Computed values

With hybrid DFT (HSE06), we obtain for C6H14O5 in P21 a calculated minimum direct band gap of 7.24 eV and a bandgap calculated with spin–orbit coupling (SOC) of 7.17 eV. Calculations on potassium iridium silver hydride (K$_{2}$IrAgH$_{6}$) in P-3m1, no. 164 with DFT (r2SCAN) yield a ΔE$_{hull}$ of 31 meV/atom, a cohesive energy (E$_{coh}$) of 2.91 eV/atom, a crystal density of 4.21 g/cm3 and a DFT+SOC formation energy of -0.342 eV/atom. Calculations on lithium lead manganese bromide (Li$_{2}$PbMnBr$_{6}$) in R3, no. 146 with r2SCAN+U+rVV10 yield a splitting between the top valence band and the next same-spin band of 0.10 eV. With r2SCAN+rVV10, we obtain for CaLaSb4 in Cmmm a C$_{44}$ of 18.2 GPa, a C$_{55}$ of 15.8 GPa and a C$_{66}$ of 19.0 GPa. With DFT (PBEsol), we obtain for As4 Cd1 Ga2 Ge1 in I-42m, no. 121 (remark: without LO-TO splitting) a highest Γ-point phonon frequency of 268 cm-1. With DFT (r2SCAN), we obtain for EuCo2Si2 in I4/mmm a bare intraband plasma frequency ħω_p of 3.53 eV, a minimum unscreened plasma energy over polarizations of 3.04 eV, a lowest plasmon energy of 16.27 eV, a solar absorptance α$_{s}$ (opaque) of 48 %, a luminous transmittance of a 10 nm thick film of 37 % and a spectral extent of optical hyperbolicity of 0.00 eV. With DFT (r2SCAN), we obtain for lanthanum silver oxide (LaAgO$_{3}$) in R-3c, no. 167 a d$_{NN}$(Ag–O) of 2.11 Å and a d$_{NN}$(La–O) of 2.38 Å. With DFT (r2SCAN), we obtain for nickel vanadium tungsten oxide (Ni$_{3}$VW$_{2}$O$_{12}$) in P2/c, no. 13 a ΔH$_{f}$ of -1.9 eV/atom. With HSE06 with spin–orbit coupling, we obtain for hole transport in WSeS (tungsten sulfoselenide) in P-3m1, no. 164 a 600 K Seebeck coefficient when doped to 1e+18 carriers per cubic centimeter of 539 μV K⁻¹, a 600 K Seebeck coefficient when doped to 1e+19 carriers per cubic centimeter of 342 μV K⁻¹, a 600 K Seebeck coefficient when doped to 1e+20 carriers per cubic centimeter of 156 μV K⁻¹ and a 600 K Seebeck coefficient when doped to 1e+21 carriers per cubic centimeter of 48 μV K⁻¹. With r2SCAN+U, we obtain for magnesium nickel platinum oxide (MgNiPtO$_{4}$) in Imma, no. 74 a ΔH$_{f}$ of -1.6 eV/atom. Calculations on a Zn-on-Ge antisite (Zn$_{Ge}$) in kesterite CZGS in I-4, no. 82 (at the defect's most favorable μ limit) with r2SCAN with HSE06 band edges yield a defect formation enthalpy with the Fermi energy at midgap of 1.11 eV. With DFT (r2SCAN), we obtain for hafnium rhodium selenide (Hf$_{6}$RhSe$_{2}$) in P-62m, no. 189 a 5d orbital population per Hf atom (occupied states) of 3.1, a normalized first moment of the occupied Hf 5d projected density of states about E$_{F}$ of -2.38 eV, a 4d orbital population per Rh atom (occupied states) of 8.1, a normalized first moment of the occupied Rh 4d projected density of states about E$_{F}$ of -3.75 eV, a 4p orbital population per Se atom (occupied states) of 4.3 and a normalized first moment of the occupied Se 4p projected density of states about E$_{F}$ of -6.01 eV. Calculations on As1 Mg1 P1 Sn1 in I2$_{1}$2$_{1}$2$_{1}$, no. 24 with r2SCAN+rVV10 yield a bulk modulus K of 59 GPa. Calculations on vanadium gold carbide (V$_{2}$AuC) in R-3m, no. 166 with DFT (r2SCAN) yield a cell volume per atom of 12 A^3/atom. Experiment gives C38H36 (P-1) a volume of 9.43 Å³/atom (90 K, diffraction). Calculations on C38H36 in P-1 with r2SCAN+rVV10 yield a cell volume per atom of 9 A^3/atom. Calculations on the (10-11) surface plane of lithium aluminum silicide (LiAl$_{6}$Si) in R-3m, no. 166 with r2SCAN+rVV10 yield a γ$_{surf}$ of 0.9 J/m². Calculations on Cu2 Hg1 S1 Se3 Sn1 in Cm, no. 8 with hybrid DFT (HSE06) yield a calculated minimum direct band gap of 0.41 eV and a bandgap calculated with spin–orbit coupling (SOC) of 0.36 eV. Calculations on the fcc Au(100)/4H SiC(10-10) interface with r2SCAN+rVV10 (remark: this method failed a lab check: work of separation) yield a work of separation of 2.72 J/m². With hybrid DFT (HSE06), we obtain for AgZnInS3 in P1 a median photon energy hν for optical transitions of 6.801 eV. Calculations on titanium aluminum arsenide (Ti$_{6}$Al$_{2}$As) in P-62m, no. 189 with DFT (PBEsol) yield a cell volume per atom of 16 A^3/atom. Calculations on As1 Au2 P2 in C2/m, no. 12 with HSE06 with spin–orbit coupling yield an intrinsic thermopower along the most conductive direction at room temperature of -74 μV K⁻¹, an intrinsic thermopower along the most conductive direction at 600 K of -55 μV K⁻¹, an intrinsic thermopower along the most conductive direction at 900 K of -41 μV K⁻¹, a Seebeck coeff. (intrinsic, 2nd most conductive direction, 300 K) of 51 μV K⁻¹, a Seebeck coeff. (intrinsic, 2nd most conductive direction, 600 K) of 61 μV K⁻¹ and a Seebeck coeff. (intrinsic, 2nd most conductive direction, 900 K) of 71 μV K⁻¹. With r2SCAN+rVV10, we obtain for CuPt-ordered In$_{0.5}$Ga$_{0.5}$Sb a V$_{zz}$(In) of 0.61 ×10²¹ V/m², an EFG asymmetry parameter η at the In site of 0.00, an abs(C$_{Q}$) for In of 11.4 MHz, a highest nuclear quadrupole resonance frequency of indium of 1.90 MHz, a V$_{zz}$(Ga) of -0.95 ×10²¹ V/m² and an EFG asymmetry parameter η at the Ga site of 0.00. Calculations on yttrium iridium oxide (Y$_{3}$IrO$_{7}$) in Cmcm, no. 63 with DFT (r2SCAN) yield a d$_{NN}$(Ir–O) of 1.96 Å and a d$_{NN}$(Y–O) of 2.20 Å. Calculations on Sc5NiAu4 in P4/mmm with DFT (r2SCAN) yield a spectral extent of optical hyperbolicity of 0.00 eV and an interband ε$_{2}$ averaged over 800–2500 nm of 15. Experimentally, Nb4Si (phase not stated) has a density of 8.01 g/cm³ (pycnometric). Calculations on Nb4Si in C2/m with DFT (r2SCAN) yield a crystal density of 7.75 g/cm3, an E$_{compound}$ − E$_{competing}$ phases of 56 meV/atom, a cohesive energy (E$_{coh}$) of 6.42 eV/atom and an electronic DOS g(E$_{F}$) of 0.77 per eV per atom. With r2SCAN+rVV10, we obtain for C$_{5}$H$_{13}$ClN$_{2}$O$_{2}$S in P2$_{1}$/m, no. 11 an average electron effective mass of 1.10 mₑ. Calculations on As1 B4 N1 P2 in P3m1, no. 156 with sX-LDA yield a calculated E$_{g}$ of 0.5 eV. Calculations on In1 O8 P2 Y1 in I-4m2, no. 119 with DFT (r2SCAN) yield a position of the strongest infrared absorption band of 974 cm-1, an intensity of the strongest infrared line of 4143 km/mol, a total IR intensity of 9433 km/mol and a highest polar LO phonon frequency of 1186 cm-1. With DFT (r2SCAN), we obtain for the (0001) surface plane of CaPt$_{5}$ intermetallic in P6/mmm, no. 191 (terminated by 3 Pt, with CaPt$_{2}$ beneath and, on the other side, CaPt$_{2}$-terminated, with 3 Pt beneath) an average surface energy of the two slab faces of 1.87 J/m² and a mean direction-averaged surface stress (tensile positive) of 2.0 N/m. With DFT (r2SCAN), we obtain for TmIr$_{2}$ intermetallic in Fd-3m, no. 227 a C$_{11}$ of 323 GPa, a C$_{12}$ of 174 GPa and a C$_{44}$ of 116 GPa. Calculations on the (0001) facet of RbK2Ag3P2 in No. 166 with r2SCAN+rVV10 yield a surface IP of 2.3 eV. Calculations on barium copper iridium oxide (Ba$_{2}$CuIrO$_{6}$) in I4/m, no. 87 (300 K) with DFT (r2SCAN) yield a median MFP of heat-carrying phonons of 23 nm, a median group velocity of heat-carrying phonons of 2.5 km s⁻¹ and a median relaxation time τ of the heat carriers of 7.5 ps.